DFT results

cubic CaMgZnIn intermetallic (space group F-43m) / DFT (r2SCAN) / formation energy per atom -0.29 eV/atom
hexagonal NbB<sub>2</sub>(0001) on a cubic PbTiO<sub>3</sub>(100) substrate / r²SCAN+rVV10 (remark: this method failed a lab check: work of separation) / work of separation per unit area 3.00 J m-2
rhombohedral germanium(II) telluride / G₀W₀@r²SCAN, with spin-orbit coupling where it matters, at 300 K / electron DOS effective mass (G0W0) 0.53 m_e
rhombohedral AgAl<sub>3</sub> intermetallic (space group R-3m) / DFT (r2SCAN) / ε<sub>1</sub> at 633 nm -32 / imaginary part of the relative permittivity at 633 nm 26
orthorhombic lanthanum tin silicide (La<sub>12</sub>SnSi<sub>5</sub>) (space group Immm), recoil-free γ-ray resonance absorption by tin-119 / DFT (r2SCAN) / Sn Mössbauer isomer shift with respect to CaSnO<sub>3</sub> or SnO<sub>2</sub> 1.80 mm/s
tetragonal gallium monophosphide (space group I4mm) / DFT (r2SCAN) / V/N 17.9 Å^3/atom [expt.: GaP (F-43m): volume 20.24 Å³/atom (diffraction)]
C8H8OS2 (space group P-1) / r²SCAN+rVV10 / shortest C–H bond length 1.09 Å / shortest C–O bond length 1.26 Å / closest C–C contact distance 1.36 Å / shortest C–S bond length 1.71 Å
tetragonal Sr<sub>2</sub>FeO<sub>3</sub>Br (space group P4/nmm), Sr 3d, reference: strontium, in space group 225 / DFT (r2SCAN) / electron binding energy with the valence band edge E<sub>v</sub> taken as zero 132.12 eV / XPS chemical shift -2.08 eV / core-level shift in the initial-state approximation -3.57 eV / relaxation contribution to the binding energy shift 1.49 eV